Measurements on MoO3 (orthorhombic alpha-MoO3, Pnma) find a smallest direct gap of 3.2 eV (nanostructure, diffuse reflectance spectroscopy). r²SCAN gives MoO3 (P6/mmm) a calculated least direct gap of 1.00 eV.
r²SCAN predicts that YbTaH7 (P21/m) has a wavelength (dip in reflectance) of 480 nm and a reflectance (dip in reflectance) of 17 %.